Computed values

| compound | space group | system | functional | remark | result | experiment |
|---|---|---|---|---|---|---|
| KTl2TcBr8 | P2/m, #10 | - | r2SCAN+rVV10 | - | enthalpy of formation -0.9 eV/atom | - |
| NiIrSi | Pnma, #62 | - | r2SCAN | - | DOS(E_F) (with SOC) 0.64 per eV per atom; spin-orbit-corrected cohesive energy E_coh 5.73 eV/atom | - |
| Ti4AuC2S | P-6m2, #187 | - | r2SCAN | - | shear modulus μ 85.5 GPa; Young's modulus (Y) 221 GPa; Poisson ratio (ν) 0.29; calculated density 7.00 g/cm³; bulk modulus −V(∂P/∂V) 177 GPa; universal elastic anisotropy index 0.40 | - |
| Sc5Ru4Cu | P4/mmm, #123 | - | r2SCAN | - | bare plasma frequency ω_pl 5.39 eV; RMS Fermi velocity 6.02 ×10⁵ m/s; resistivity–mean free path product (ρλ) 10.8 ×10⁻¹⁶ Ω m²; minimum plasma energy ħω_p 5.15 eV; largest principal value of ω_p 5.84 eV; electrical resistivity times electron mean free path (ρ·λ) for transport along the best axis 10.1 ×10⁻¹⁶ Ω m² | - |
| Sr2CaO3 | P-3m1, #164 | oxygen monovacancy, site 2d at 1/3 2/3 0.85 | r2SCAN with HSE06 band edges | further charges may be stable | double donor level (2+/+) above E_v 2.26 eV; double donor level (2+/+) below E_c 2.61 eV; donor level (+/0) above E_v 3.95 eV; donor level (+/0) below E_c 0.92 eV | - |
| matlockite-type neodymium oxide chloride | - | - | HSE06 | 4f levels left out | calculated smallest valence-to-conduction band separation at the same k-point 6.00 eV | NdOCl (P4/nmm): band gap 4.57 eV (nanostructure) |
| film of Fm-3m ThO2(110) on Fm-3m MgSe(100) | - | - | r2SCAN+rVV10 | - | ideal work of separation 1.13 J m-2; minimum atom–atom distance between film and substrate 2.06 angstrom; interfacial dipole -1.97 eV | - |
| PdRh2Te6 | C2/m, #12 | - | r2SCAN+rVV10 | - | average Bader volume per Pd atom 18.3 Å³; average Bader volume per Rh atom 18.1 Å³; average Bader volume per Te atom 27.5 Å³ | - |
| TlVBr2F | P4/mmm, #123 | - | HSE06 | - | max. abs. magnetic moment per V atom (within atomic spheres) 2.20 Bohr magnetons | - |
| Ce2PuHf3N6 | C2/m, #12 | - | r2SCAN | - | average Bader volume per Ce atom 17.6 Å³; average Bader volume per Pu atom 18.2 Å³; average Bader volume per Hf atom 10.9 Å³; average Bader volume per N atom 12.6 Å³ | - |
| CsMg4Bi3 | P4/mmm, #123 | - | PBEsol+D3(BJ) | - | Debye temperature from elastic constants 184.0 K | - |
| In3GaP2Sb2 | R3m | Zn substituting for Ga, 1 in 4 | PBEsol | - | DOS near E_F (about ±0.4 eV) 0.126 states/eV per atom | - |